Calculations on SrCo2Ge2 (I4/mmm) with PBEsol+DMFT yield a γ of 6.325 mJ/(mol K²).
Calculations on fcc Pd with PBEsol+DMFT yield a γ of 6.929 mJ/(mol K²). In experiments on Pd (Fm-3m), the Sommerfeld coefficient is 9.45 mJ/(mol K²).
With PBEsol+DMFT, we obtain for tetragonal SrRhCoAs2 (I-4m2, No. 119) a γ of 13.365 mJ/(mol K²).
Calculations on WVSi2 (P-6m2) with PBEsol+DMFT yield a γ of 6.524 mJ/(mol K²).
Calculations on TiCo2Sn (P4/mmm) (+0.5% biaxial strain in the (001) plane) with PBEsol+DMFT yield a γ of 28.368 mJ/(mol K²).
With PBEsol+DMFT, we obtain for orthorhombic ZrRh2Ga (Immm, No. 71) a γ of 2.704 mJ/(mol K²).
Calculations on the (110) face of cubic NbRhSb (F-43m, No. 216) (6.5 Å thick film) with PBEsol+DMFT yield a γ of 6.444 mJ/(mol K²).
Calculations on β-Nb2N with PBEsol+DMFT yield a γ of 3.030 mJ/(mol K²).
With PBEsol+DMFT, we obtain for tetragonal ScHfNi (P4/nmm, No. 129) a γ of 6.696 mJ/(mol K²).
With PBEsol+DMFT, we obtain for tetragonal Ir12FeCo2 (I4/m, No. 87) a γ of 76.35 mJ/(mol K²).
Calculations on MnP-type PdSi (ε_[001] = -3.6%, uniaxial) with PBEsol+DMFT yield a γ of 0.970 mJ/(mol K²).
Calculations on tetragonal Hf2Nb2Zn (I4/mmm, No. 139) with PBEsol+DMFT yield a γ of 13.585 mJ/(mol K²).